DFT results

With r²SCAN+rVV10, we obtain for CsNa2Au3Bi2 (P-3m1) a volume of 31 Å³/atom. Calculations on HfPtSi (F-43m) with GGA-PBEsol yield a volume of 18 Å³/atom. Experiment gives HfPtSi (Pnma) a volume of 15.91 Å³/atom (diffraction). With r²SCAN, we obtain for CuIn2P5 (I-4) a volume of 21 Å³/atom. With r²SCAN+U, we obtain for KFeO2 (Pbca) a volume of 16 Å³/atom. In experiments on it, the volume is 15.55 Å³/atom (diffraction). With r²SCAN, we obtain for Tl2SnF6 (P-3m1) a volume of 17 Å³/atom. With r²SCAN, we obtain for Y2O2Te (I4/mmm) a volume of 19 Å³/atom. Calculations on SnS2 (C2/m) with HSE06+D3 yield a volume of 23 Å³/atom. With r²SCAN, we obtain for BaRu2Sb2 (I4/mmm) a volume of 25 Å³/atom. Calculations on AlB2-type HfB2 (P6/mmm) (at 2.5 GPa) with GGA-PBEsol yield a volume of 10 Å³/atom. Experimentally, HfB2 (P6/mmm) at ambient pressure has a volume of 9.90 Å³/atom (diffraction). Calculations on Na2HF (P4/mmm) with GGA-PBEsol yield a volume of 13 Å³/atom. Calculations on In3BN4 (R-3m) with LAK yield a volume of 11 Å³/atom. With GGA-PBEsol, we obtain for LiBSiO4 (I-4) (at a pressure of 10 GPa) a volume of 9 Å³/atom. Measurements on LiBSiO4 (I-4) at ambient pressure find a volume of 9.29 Å³/atom (diffraction). With r²SCAN, we obtain for Tl2CO3 (Cm) a volume of 19 Å³/atom. With HSE06+D3, we obtain for Sc2Se2BrCl (Pmm2) a volume of 25 Å³/atom. Calculations on MgAl2Ge2 (P-3m1) with r²SCAN yield a volume of 20 Å³/atom. With GGA-PBE, we obtain for ScAlSb2 (R3m) a volume of 33 Å³/atom. Calculations on PtCu3 (Pm-3m) (+1.5% biaxial strain in the (111) plane) with GGA-PBE yield a volume of 13 Å³/atom. Calculations on MoAs (I41md) with r²SCAN+rVV10 yield a volume of 16 Å³/atom. Calculations on Al(SH)S (Pm) with r²SCAN+D4 yield a volume of 20 Å³/atom. With r²SCAN+rVV10, we obtain for Ni3In2S2 (R-3m) a volume of 16 Å³/atom. Calculations on Pd2Pt2Te (Cmcm) with r²SCAN yield a volume of 19 Å³/atom. Calculations on Nd3BiO4Cl4 (Pmm2) with r²SCAN yield a volume of 19 Å³/atom. Calculations on B2 LiMg with GGA-PBE yield a volume of 20 Å³/atom. With r²SCAN, we obtain for Mn2(BO3)(CO3) (P-1) a volume of 10 Å³/atom.